Sc4In3Te [Cmmm], on the lattice of Sc4Bi3Te
functional: r2SCAN
near-Fermi-level density of states (DOS, window half-width ≈ 0.2 eV): 0.809 states/eV per atom

Sr4PbS5(100) surface [I4/mmm], 4.2 Å film
functional: r2SCAN+rVV10
conduction band minimum below the vacuum level: 2.13 eV

IrNb3S8(001) surface [C2/c], top layer S, then 2 S
functional: r2SCAN+rVV10
work function Φ: 5.44 eV

Ca2RuInN [P4/mmm]
functional: HSE06
computed energy band gap: 0.00 eV

RhPd4Pt4 [I4/mmm]
functional: r2SCAN + SOC
spin-only saturation magnetization μ₀M_s: 0.40 T

Rb2UO2Cl4·2H2O [P-1], electron carriers
functional: HSE06 + SOC
remark: The electrons are so heavy that they may hop rather than move in bands, which the calculation assumes
absolute Seebeck coefficient S(T = 600 K) at doping level N = 1e+18 cm⁻³: -762 uV/K
absolute Seebeck coefficient S(T = 600 K) at doping level N = 1e+19 cm⁻³: -563 uV/K
absolute Seebeck coefficient S(T = 600 K) at doping level N = 1e+20 cm⁻³: -364 uV/K
absolute Seebeck coefficient S(T = 600 K) at doping level N = 1e+21 cm⁻³: -154 uV/K

Na2AgCl3 [I4/mmm], neutral O in an interstitial position, 30-atom cell, from the pure elements
functional: HSE06
remark: doubtful: it includes the strain energy of another functional's geometry
formation enthalpy: 1.37 eV

SrAuScS3 [P21/m]
functional: r2SCAN
400–700 nm absorption cross section per volume of a sphere in water in the small-particle limit: 5.6 μm²/μm³
700–1350 nm absorption cross section per volume of a sphere in water in the small-particle limit: 5.3 μm²/μm³

Ca3Ga2P4 [C2/c], Eu on Ca's site, site 4e at 0 0.1 0.25
functional: r2SCAN with HSE06 band edges
zero-phonon transition energy for electron capture by the q = +1 defect: 1.51 eV
relaxation energy for electron capture in charge state +1: 0.14 eV
free-to-bound emission peak (radiative electron capture, initial q = +1): 1.38 eV
PL band width W(300 K) for electron capture by the +1 state: 0.20 eV

SrLa2WO7 [P21/c]
functional: r2SCAN
C11: 159 GPa
C12: 77.0 GPa
C13: 84.2 GPa
C22: 154 GPa
C23: 67.6 GPa
C33: 187 GPa

TaRhGe [Pnma]
functional: r2SCAN+DMFT at 600 K with a fixed double counting
percentage of magnetic-ion-derived states at the poorer edge of the DMFT gap Eg, reported as 0 if Eg is zero or set by a wide band: 0.00 %

YZrPd2Sb2 [P-3m1]
functional: PBEsol
D_calc: 8.576 g cm⁻³
⟨dNN⟩: 2.788 Å
unit-cell parameter a: 4.554 Å
lattice parameter c: 6.861 Å
average distance from the Y site to its 14 nearest neighbors: 3.305 Å

Bi12TiO20 [I23], substitutional N on the O site, site 8c at 0.19 0.19 0.19
functional: r2SCAN with HSE06 band edges
charge-state transition level (3+/2+) referenced to the VBM: 1.23 eV
charge-state transition level (3+/2+) under the CBM: 2.30 eV

CO2 [Pbcn], at 0.5 GPa
functional: r2SCAN+D3(BJ)
cell volume per atom: 13.2 Å^3/atom
experimental value: CO2 (Pa-3) at ambient pressure: volume = 14.82 Å³/atom (150 K, diffraction)

BaPu(AsO4)2 [C2/m]
functional: r2SCAN
abs(m_spin) on Pu (SOC): 3.35 μ_B
total spin magnetic moment with spin-orbit coupling: 3.85 μB per formula unit

Sr3Ti2SnO9 [P-3m1]
functional: PBEsol
remark: without LO-TO splitting
highest optical phonon frequency at Γ: 823 cm-1

Zr5Sn3B [P63/mcm]
functional: r2SCAN
bulk modulus B0: 116 GPa

K3NaFeCl6 [R-3c], substitutional Cs on the K site, 1 in 12
functional: PBEsol+DMFT
maximum long-time d-shell magnetic moment in the paramagnetic phase: 3.878 μ_B
max. d-shell μ_inst: 3.894 μ_B

Ta2MoN3 [P-62m]
functional: r2SCAN
shear modulus G: 204 GPa
Young's modulus (Y): 514 GPa

Sb2Te3 [P-3m1]
functional: r2SCAN + SOC
remark: The undoped crystal's own electrons and holes change the coefficient by 10 μV/K or more up to 10¹⁸ per cm³ at 300 K, up to 10¹⁹ at 600 K and up to 10²⁰ at 900 K, and the second set's often at heavier doping and lower temperature too. Those values hang on the gap, and on giving electrons and holes the same relaxation time. r2SCAN usually makes a gap too narrow. HSE06 gives these bands a gap of 0.16 eV
intrinsic a-axis thermopower at room temperature: -38 uV/K
intrinsic a-axis thermopower at 600 K: -34 uV/K
intrinsic a-axis thermopower at 900 K: -25 uV/K
intrinsic c-axis thermopower at room temperature: 204 uV/K
intrinsic c-axis thermopower at 600 K: 228 uV/K
intrinsic c-axis thermopower at 900 K: 163 uV/K

Eu2CuGe4O12 [P-1]
functional: r2SCAN
E above hull: 34 meV/atom
cohesion energy: 5.12 eV per atom
D_calc: 5.47 g cm⁻³

Tm2NiAs2 [P63/mmc]
functional: r2SCAN + SOC
remark: The undoped crystal's own electrons and holes change the coefficient by 10 μV/K or more up to 10²¹ per cm³ at 300 K, up to 10²¹ at 600 K and up to 10²¹ at 900 K, and the second set's often at heavier doping and lower temperature too. Those values, of which some even have their sign reversed, hang on the overlap, and on giving electrons and holes the same relaxation time. r2SCAN can close a real gap. In the DFT code and without spin-orbit coupling, HSE06 gives these bands no gap
σ/τ at zero doping and T = 300 K: 88 ×10¹⁸ per Ω m s
σ/τ at zero doping and T = 600 K: 92 ×10¹⁸ per Ω m s
σ/τ at zero doping and T = 900 K: 96 ×10¹⁸ per Ω m s

TaSn2Pt2Se10 [P-3m1], -0.8% uniaxial strain along [1-100]
functional: HSE06+D3(BJ)
near-Fermi-level density of states (DOS, window half-width ≈ 0.4 eV): 0.148 states/eV per atom
energy difference ΔE with respect to the unstrained lattice: 0.527 meV/atom
stress along the uniaxial loading direction (positive for tension): -0.994 GPa

SrCuIrO5 [C2/c]
functional: r2SCAN+U
3d-projected electron count per Cu site in the occupied bands: 9.2
Cu 3d-band center vs. EF (occupied states): -4.05 eV
5d-projected electron count per Ir site in the occupied bands: 6.1
Ir 5d-band center vs. EF (occupied states): -5.26 eV
2p-projected electron count per O site in the occupied bands: 5.0
O 2p-band center vs. EF (occupied states): -3.49 eV